Formula & Space group & Functional & Formation energy from the elements [eV atom⁻¹] & measured \\
\hline
gamma-CsPbI3 & Pnma & r2SCAN, corrected for spin-orbit coupling & -1.14 & formation enthalpy = -538.9 kJ/mol, or -1.117 eV/atom (solution calorimetry in DMSO) \\